Simulation summary

vdW-DF3-opt2 gives zinc-blende cadmium telluride an effective isotropic shear modulus μ of 12.9 GPa, an effective isotropic Young modulus Y of 34.9 GPa, a ν_iso of 0.351, an elastic constant C11 of 49.2 GPa, an elastic constant C12 of 34.0 GPa and an elastic constant C13 of 34.0 GPa. In the lab, it shows a shear modulus of 14.2 GPa, a Young's modulus of 37 GPa (zincblende), a Poisson's ratio of 0.41 (zincblende), a C11 of 53.5 GPa (300 K) and a C12 of 36.8 GPa (298 K).

r2SCAN+D3 gives rock-salt europium sulfide an effective isotropic shear modulus μ of 42.7 GPa, an effective isotropic Young modulus Y of 102 GPa, a ν_iso of 0.199, an elastic constant C11 of 151 GPa, an elastic constant C12 of 9.4 GPa and an elastic constant C13 of 9.4 GPa. In experiments on EuS (Fm-3m), the C11 is 130 GPa (ultrasonic velocity) and the C12 is 11 GPa (cubic, 77 K).

rVV10 predicts that BaCrO4 [Pnma] has an effective isotropic shear modulus μ of 11.8 GPa, an effective isotropic Young modulus Y of 33.0 GPa, a ν_iso of 0.403, an elastic constant C11 of 94.1 GPa, an elastic constant C12 of 52.1 GPa and an elastic constant C13 of 39.5 GPa.

RPBE predicts that zirconium nickel tin half-Heusler has an effective isotropic shear modulus μ of 69.6 GPa, an effective isotropic Young modulus Y of 174 GPa, a ν_iso of 0.246, an elastic constant C11 of 219 GPa, an elastic constant C12 of 61.8 GPa and an elastic constant C13 of 61.8 GPa. Experimentally, it has a shear modulus of 75.1 GPa (half-Heusler, isotropic polycrystal, printed as c44, RUS), a Young's modulus of 214 GPa (half-Heusler, polycrystal, RUS) and a Poisson's ratio of 0.249 (half-Heusler, polycrystal, RUS).

optB88-vdW predicts that powellite (calcium molybdate) has an effective isotropic shear modulus μ of 39.2 GPa, an effective isotropic Young modulus Y of 102 GPa, a ν_iso of 0.296, an elastic constant C11 of 147 GPa, an elastic constant C12 of 63.6 GPa and an elastic constant C13 of 50.2 GPa. Experimentally, CaMoO4 (I41/a) has a shear modulus of 40 GPa, a Young's modulus of 103 GPa, a Poisson's ratio of 0.286 (tetragonal, single crystal, 298 K, Hill average of single-crystal constants, adiabatic, ultrasonic pulse), a C11 of 144.7 GPa (tetragonal, single crystal, 298 K), a C12 of 64.8 GPa (single crystal, 293 K) and a C13 of 47 GPa (powellite, single crystal, 298 K).

revPBE+D3 gives NaLiHSiB3O8 [P21/c] an effective isotropic shear modulus μ of 35.8 GPa, an effective isotropic Young modulus Y of 90.8 GPa, a ν_iso of 0.269, an elastic constant C11 of 131 GPa, an elastic constant C12 of 40.9 GPa and an elastic constant C13 of 18.8 GPa.

revPBE gives skutterudite cobalt triarsenide [No. 204] an effective isotropic shear modulus μ of 81.7 GPa, an effective isotropic Young modulus Y of 196 GPa, a ν_iso of 0.199, an elastic constant C11 of 232 GPa, an elastic constant C12 of 46.4 GPa and an elastic constant C13 of 46.4 GPa.

BEEF-vdW gives AuGa2 [Fm-3m] an effective isotropic shear modulus μ of 13.5 GPa, an effective isotropic Young modulus Y of 37.4 GPa, a ν_iso of 0.379, an elastic constant C11 of 63.1 GPa, an elastic constant C12 of 45.7 GPa and an elastic constant C13 of 45.7 GPa.

revTPSS gives sillenite Bi12TiO20 an effective isotropic shear modulus μ of 32.8 GPa, an effective isotropic Young modulus Y of 83.0 GPa, a ν_iso of 0.264, an elastic constant C11 of 123 GPa, an elastic constant C12 of 26.3 GPa and an elastic constant C13 of 26.3 GPa. As measured, Bi12TiO20 (I23) has a C11 of 125 GPa (295 K) and a C12 of 26 GPa (295 K, piezoelectric resonance).

r2SCAN+D3 gives bismuth zinc oxyborate (Bi2ZnB2O7) [No. 32] an effective isotropic shear modulus μ of 49.8 GPa, an effective isotropic Young modulus Y of 130 GPa, a ν_iso of 0.303, an elastic constant C11 of 180 GPa, an elastic constant C12 of 72.1 GPa and an elastic constant C13 of 77.9 GPa.

r2SCAN+rVV10 gives fcc palladium an effective isotropic shear modulus μ of 62.3 GPa, an effective isotropic Young modulus Y of 169 GPa, a ν_iso of 0.356, an elastic constant C11 of 250 GPa, an elastic constant C12 of 169 GPa and an elastic constant C13 of 169 GPa. Experimentally, it has a shear modulus of 43.5 GPa (fcc), a Young's modulus of 117 GPa (cold worked), a Poisson's ratio of 0.375, a C11 of 222.13 GPa (single crystal, 293 K, ultrasonic) and a C12 of 177.1 GPa (single crystal, 293 K, ultrasonic).

vdW-DF-cx predicts that B20 CoSi [P213] has an effective isotropic shear modulus μ of 123 GPa, an effective isotropic Young modulus Y of 315 GPa, a ν_iso of 0.275, an elastic constant C11 of 393 GPa, an elastic constant C12 of 154 GPa and an elastic constant C13 of 154 GPa. In the lab, it shows a C11 of 345.3 GPa (single crystal, 300 K) and a C12 of 133.2 GPa (single crystal, 6.5 K, sound velocities).